Calculated properties

| Formula | Symmetry | System | measured | Theory | Remark | Result |
|---|---|---|---|---|---|---|
| Ag2SiTe2Se | Cmc21 | - | - | HSE | - | theoretical E_gap 1.11 eV |
| cubic Co2TaIn | Fm-3m, No. 225 | - | - | r²SCAN | - | Co atomic magnetic moment μ(Co) 1.20 μB; Ta atomic magnetic moment μ(Ta) -0.13 μB |
| triclinic Ra2Ru7O18 | P-1, No. 2 | - | - | r²SCAN | - | radium electric field gradient (V_zz) 9.46 ×10²¹ V/m²; asymmetry parameter of the electric field gradient at Ra 0.93 |
| hexagonal ScNbCN | P-6m2, No. 187 | 2/2 SL | - | PET-OMat-S (machine-learned potential) | - | Hill-averaged shear modulus G_H 145.5 GPa; Young's modulus (Voigt–Reuss–Hill average) 360.1 GPa; frequency of the highest optical mode at Γ in the computed cell 668.5 cm^-1; Poisson's ratio (Hill) 0.237; polycrystalline P-wave velocity 8.439 km/s; transverse wave speed c_T in a polycrystalline solid 4.954 km/s |
| hexagonal Ti2GaC(0001)/hexagonal CdS(10-10) | - | - | - | r²SCAN+rVV10 | - | shortest distance across the interface 2.42 angstrom; dipole-induced potential shift at the interface -0.185 eV |
| orthorhombic La2SnS5 | Pbam, No. 55 | - | - | r²SCAN+SOC | The undoped crystal's own electrons and holes change the coefficient by 10 μV/K or more up to 10¹⁸ per cm³ at 300 K, up to 10¹⁹ at 600 K and up to 10²⁰ at 900 K, and the second set's often at heavier doping and lower temperature too. Those values, of which some even have their sign reversed, hang on the gap, and on giving electrons and holes the same relaxation time. r2SCAN usually makes a gap too narrow. HSE06 gives these bands a gap of 0.60 eV | intrinsic conductivity normalised by the relaxation time τ at 300 K 0.027 ×10¹⁸ per Ω m s; intrinsic conductivity normalised by the relaxation time τ at 600 K 0.50 ×10¹⁸ per Ω m s; intrinsic conductivity normalised by the relaxation time τ at 900 K 1.6 ×10¹⁸ per Ω m s |
| triclinic NiGa(BO3)2 | P-1, No. 2 | for T = 600 K | - | r²SCAN+U | - | cubic anharmonic force as a percentage of the harmonic force at classical thermal displacements 19; Γ_4ph as a percentage of Γ_total for heat-carrying phonons 6; percent of lattice heat conduction due to interband phonon tunneling 9 |
| GaVO4 | C2/m | Si on Ga's site | - | r²SCAN with HSE06 band edges | further charges may be stable | ZPL (h⁺ capture at q = 0) 2.98 eV; d_FC (hole capture, initial charge state 0) 0.78 eV; average phonon energy ⟨ħω⟩ for hole trapping at a defect of charge 0 86 meV; lower-bound estimate of the Huang–Rhys parameter S for hole trapping in charge state 0 9.0; ΔE_b (classical, nonradiative hole capture, q = 0) 1.55 eV; emission peak energy for radiative hole capture in charge state 0 2.20 eV |
| orthorhombic K2PdTeSe | Imm2, No. 44 | - | - | r²SCAN+rVV10 shifted to the HSE06 gap | - | long-wavelength refractive index 2.54; electronic contribution to the dielectric constant 6.45; n(589 nm) 3.14; long-wavelength birefringence 0.911; birefringence at 589 nm 1.731; photon energy at which the direct absorption coefficient reaches 1 μm⁻¹ 2.25 eV |
| monoclinic Y6AuSe3S2 | C2/m, No. 12 | - | - | r²SCAN | - | average volume of yttrium atoms by Bader partitioning 15.7 Å³; average volume of gold atoms by Bader partitioning 36.4 Å³; average volume of selenium atoms by Bader partitioning 31.8 Å³; average volume of sulfur atoms by Bader partitioning 28.0 Å³ |
| tetragonal Tl4TeCl2 | I-42d, No. 122 | - | - | r²SCAN+rVV10 | - | effective mass of electrons 0.34 m0 |
| CrB-type YSi | Cmcm | -1.6% uniaxial strain along [100] | - | HSE | without LO-TO splitting | highest Γ-point phonon frequency 347 cm^-1 |
| orthorhombic Ca2Pd5Ga5 | Pmmm, No. 47 | - | - | r²SCAN | - | incompressibility 104 GPa |
| cubic CoRhAs | F-43m, No. 216 | - | - | r²SCAN | - | ε_1 at 633 nm -7.1; ε″(633 nm) 24 |
| Ba2CaTe3 | P-3m1 | I on Te's site, site 2d at 1/3 2/3 0.86, in the growth that favours it most | - | r²SCAN+rVV10 with HSE06 band edges | - | defect formation energy ΔH_D,q (q = +1, E_F = E_V) -1.96 eV; defect formation energy ΔH_D,q (q = 0, E_F = E_V) 0.19 eV |
| Nb2Se9 | P-1 | - | - | GW (G₀W₀@r²SCAN) | - | theoretical direct gap E_g^dir 1.53 eV; quasiparticle renormalization factor Z at the VBM 0.73; Z_CBM 0.75; theoretical energy gap including spin-orbit interaction 1.48 eV; theoretical minimum direct band gap with spin-orbit coupling 1.53 eV |
| Mg4B6O12S | I-43m | holes | - | r²SCAN+SOC | - | S (300 K, doping 1e+18 cm⁻³) 710 μV/K; S (300 K, doping 1e+19 cm⁻³) 512 μV/K; S (300 K, doping 1e+20 cm⁻³) 317 μV/K; S (300 K, doping 1e+21 cm⁻³) 142 μV/K |
| cubic YScIrCu | F-43m, No. 216 | - | - | r²SCAN | - | plasma energy ħω_p 4.96 eV; rms Fermi velocity ⟨v_F²⟩^(1/2) 5.52 ×10⁵ m/s; ρλ 11.3 ×10⁻¹⁶ Ω m² |
| orthorhombic CuScZrSe4 | Imma, No. 74 | - | - | r²SCAN | - | modulus of the scandium nuclear quadrupole coupling e²Qq/h 5.13 MHz; position of the highest-frequency peak in the scandium NQR spectrum 1.10 MHz; zirconium electric field gradient (V_zz) 2.35 ×10²¹ V/m²; asymmetry parameter of the electric field gradient at Zr 0.73; modulus of the zirconium nuclear quadrupole coupling e²Qq/h 10.0 MHz; position of the highest-frequency peak in the zirconium NQR spectrum 2.77 MHz |
| rhombohedral BaSrNF | R3m, No. 160 | holes in the valence band | - | HSE06+SOC | The holes are so heavy that they may hop rather than move in bands, which the calculation assumes | S (900 K, doping 1e+18 cm⁻³) 915 μV/K; S (900 K, doping 1e+19 cm⁻³) 717 μV/K; S (900 K, doping 1e+20 cm⁻³) 519 μV/K; S (900 K, doping 1e+21 cm⁻³) 320 μV/K |
| monoclinic HgNO2 | P2_1/c, No. 14 | pressurized to 6 GPa | - | r²SCAN+D3(BJ) | without LO-TO splitting | highest Γ-point phonon frequency 1464 cm^-1 |
| HfCoPt2 | I4/mmm | - | - | r²SCAN | - | mean net atomic charge of Hf from Bader analysis 1.86 e; mean net atomic charge of Co from Bader analysis 0.18 e; mean net atomic charge of Pt from Bader analysis -1.02 e |
| CaPtGa | P63/mmc | - | - | r²SCAN | - | interband part of Im ε(ω) at a photon energy of 0.5 eV 26; interband part of Im ε(ω) at a photon energy of 0.75 eV 8.5; interband part of Im ε(ω) at a photon energy of 1 eV 5.5; interband part of Im ε(ω) at a photon energy of 1.25 eV 5.3; interband part of Im ε(ω) at a photon energy of 1.5 eV 13; interband part of Im ε(ω) at a photon energy of 2 eV 12 |
| trigonal Zr6CO | P-31c, No. 163 | - | - | r²SCAN | - | product of resistivity and electron mean free path along the least favourable axis 33.2 ×10⁻¹⁶ Ω m² |
| rhombohedral LaAl3Ge3 | R-3, No. 148 | - | - | r²SCAN | - | mean net atomic charge of La from Bader analysis 1.57 e; mean net atomic charge of Al from Bader analysis 1.72 e; mean net atomic charge of Ge from Bader analysis -2.24 e |
| SrTiPt | P4/nmm | - | - | r²SCAN | - | net magnetization 0.00 Bohr magnetons per atom |
| tetragonal TiPdBi | I4/mmm, No. 139 | - | - | r²SCAN | metallic, and in good metals electrons carry most of the heat | ratio of bulk modulus to shear modulus 3.47; P-wave velocity V_P 3.53 km/s; transverse sound velocity 1.61 km/s; Debye sound velocity v_D 1.82 km/s; θ_D 198 K; lower limit of lattice thermal conductivity 0.51 W/mK |
| Na3Fe2Cl8 | C2/m | - | - | r²SCAN+U+rVV10 | - | Fe-3d N(E_F) per eV per Fe atom 3.03; Cl-3p N(E_F) per eV per Cl atom 0.19 |
| tetragonal ordered Mg2Sn0.5Ge0.5 | P4/mmm, No. 123 | - | - | HSE | - | theoretical E_gap 0.29 eV |
| orthorhombic perovskite SrZrO3 | Pnma, No. 62 | - | linear thermal expansion coefficient 9.6 10⁻⁶/K (mean), linear thermal expansion coefficient 12.09 10⁻⁶/K (orthorhombic perovskite, along c, 295 to 953 K, high-temperature powder XRD) | r²SCAN | - | linear thermal expansion coefficient α_a at 300 K 1.5 ×10⁻⁶ K⁻¹; coefficient of linear thermal expansion (CLTE) parallel to b at 300 K 10.4 ×10⁻⁶ K⁻¹; axial thermal expansivity α_c at 300 K 12.6 ×10⁻⁶ K⁻¹ |
| monoclinic GaZrF5 | P2_1/c, No. 14 | - | - | HSE | - | electronic contribution to the dielectric constant 2.93; refractive index 1.71; birefringence Δn 0.075; sub-bandgap reflectance 0.069; electronic polarizability 9.35 Å³ per formula unit |
| monoclinic LuFe2O4 | Pm, No. 6 | - | - | r²SCAN+U | - | elastic stiffness constant C46 1.3 GPa |